First-principles data

Task: estimate the r2SCAN with HSE06 band edges result for the interface between Ni₃Sb and 4H-SiC(0001) (remark: this method failed its lab check).
Answer: Schottky barrier to the conduction band 1.34 eV and Schottky barrier to the valence band 1.79 eV

Task: estimate the r2SCAN result for Ba3Y2WO9 [Immm] (remark: has imaginary modes).
Answer: min. phonon freq. (imag. as negative) -116 cm-1 and ω_max 832 cm-1

Q: What does r2SCAN give for Ag₂SbTeSe₄ [C2/c, No. 15]?
A: The formation enthalpy is -0.09 eV/atom.

Task: estimate the r2SCAN result for Hf₃N₄ [Pnma, No. 62].
Answer: V/N 12.1 Å³ per atom
Experimentally, Hf3N4 (I-43d) has a volume of 10.75 Å³/atom (diffraction).